Computed values

According to r²SCAN, Y$_2$Pt$_4$CuGe$_3$ (P$\bar{4}$m2) has a cell volume per atom of 18 Å³/atom.

According to r²SCAN, MnPd$_3$Ge$_2$ (Pnma) has a cell volume per atom of 15 Å³/atom.

At the r2SCAN+rVV10 level, SrIn2SnBi2 (Pmc21) shows a cell volume per atom of 32 Å³/atom.

At the r²SCAN level, TiMoN$_3$ (C2/m) shows a cell volume per atom of 10 Å³/atom.

At the HSEsol level, Pt4Pd3Si (I4/mmm) shows a cell volume per atom of 14 Å³/atom.

According to HSEsol, β-SeCl$_4$ has a cell volume per atom of 31 Å³/atom. In experiments on it, the volume is 27.18 Å³/atom (diffraction).

At the r²SCAN level, Ag$_2$CuAuF$_6$ (P$\bar{1}$) shows a cell volume per atom of 14 Å³/atom.

At the r²SCAN level, BaSr2In (Immm) shows a cell volume per atom of 47 Å³/atom.

At the r2SCAN+rVV10 level, Pr$_3$GeCl$_3$ (I4$_1$32) shows a cell volume per atom of 29 Å³/atom.

At the r²SCAN level, Mg2Zn2In3 (Cmmm) shows a cell volume per atom of 21 Å³/atom.

At the r²SCAN level, ScGaO$_2$ (P2$_1$/c) shows a cell volume per atom of 13 Å³/atom.

At the HSE06 level, α-Sn (Fd$\bar{3}$m) (+2.4% biaxial strain in the (001) plane) shows a cell volume per atom of 36 Å³/atom. As measured, unstrained Sn (Fd-3m) has a volume of 34.19 Å³/atom (diffraction).

According to r²SCAN, Y$_4$GaTeS$_2$ (P2/m) has a cell volume per atom of 24 Å³/atom.

According to r²SCAN, Pb$_3$Mg$_2$Se$_5$ (R$\bar{3}$m) (+1% biaxial strain in the (11-20) plane) has a cell volume per atom of 26 Å³/atom.

At the r²SCAN level, Ti5ZnB3N2 (Cmcm) shows a cell volume per atom of 10 Å³/atom.

According to r²SCAN, Sc2CuGa9 (P4/mmm) has a cell volume per atom of 16 Å³/atom.

At the r2SCAN+SOC level, K4Na2PAs (P-6m2) shows a cell volume per atom of 31 Å³/atom.

At the r2SCAN+rVV10 level, LiV$_3$O$_8$ (P2$_1$/m) shows a cell volume per atom of 11 Å³/atom. Measurements on LiV3O8 (P21/m) find a volume of 11.48 Å³/atom (diffraction).

At the r²SCAN level, Gd$_2$Al (Pnma) shows a cell volume per atom of 27 Å³/atom.

At the rSCAN level, TiMoSi$_2$ (Pmn2$_1$) shows a cell volume per atom of 14 Å³/atom.

At the r2SCAN+rVV10 level, La$_4$RhPTe$_2$ (P2/m) shows a cell volume per atom of 30 Å³/atom.

At the r²SCAN level, Y$_6$GaSi$_2$ (Immm) shows a cell volume per atom of 26 Å³/atom.

According to r2SCAN+rVV10, ZrSiS (P4/nmm) has a cell volume per atom of 17 Å³/atom. Experimentally, it has a volume of 16.95 Å³/atom (diffraction).

At the GGA-PBEsol level, Ru$_3$Ni (Imm2) shows a cell volume per atom of 13 Å³/atom.

At the r²SCAN level, La$_2$FePtSi$_4$ (Amm2) shows a cell volume per atom of 19 Å³/atom.

According to PET-MAD-S 1.6 (machine-learned potential), SrMgZnSb$_2$ (Cmc2$_1$) has a cell volume per atom of 27 Å³/atom.

According to HSEsol, Ta$_2$TiSi$_3$C$_6$ (P3m1) (+1% biaxial strain in the (11-20) plane) has a cell volume per atom of 12 Å³/atom.

At the r²SCAN level, ordered Ga$_{0.2}$Al$_{0.8}$As (R3m) shows a cell volume per atom of 23 Å³/atom.

At the rigid-ion Morse (force field) level, MgZn$_5$GeO$_8$ (Immm) shows a cell volume per atom of 10 Å³/atom.

According to GGA-PBEsol, Cs2PdH4 (P42/mnm) (+2.4% uniaxial strain along [001]) has a cell volume per atom of 24 Å³/atom.

At the r2SCAN+U level, a random alloy of Y$_{0.625}$Gd$_{0.375}$VO$_3$ (Pnma) shows a cell volume per atom of 11 Å³/atom.

According to PET-OMat-S (machine-learned potential), CoPdNi$_2$ (I$\bar{4}$m2) has a cell volume per atom of 12 Å³/atom.